Values from experiment

formula	unit-cell volume (experimental)
NdGaO3 (Pna21, 20 atoms per cell, diffraction)	230.7 Å³, or 11.53 Å³ per atom
Ca2Cu6P5 (tetragonal, single and double Cu-P layers, I4/mmm, 26 atoms per cell, 300 K, powder XRD)	398 Å³, or 15.31 Å³ per atom
K2MnF4 (K2NiF4 type, tetragonal, I4/mmm, Z = 2, single crystal, 298 K, X-ray diffraction)	229.4 Å³, or 16.39 Å³ per atom
HgAl2S4 (defect chalcopyrite, I-4, 14 atoms per cell, 298 K)	305.2 Å³, or 21.80 Å³ per atom
MgO (rock-salt, Fm-3m, 8 atoms per cell, 298 K)	74.62 Å³, or 9.33 Å³ per atom
BN (rhombohedral, R3m, hexagonal axes, 6 atoms per cell)	54.43 Å³, or 9.07 Å³ per atom
BaAl2Si2O8 (P21/c, Z = 4, diffraction)	746 Å³, or 14.35 Å³ per atom
Zr3Ir (I-42m, Z = 8, diffraction)	658.9 Å³, or 20.59 Å³ per atom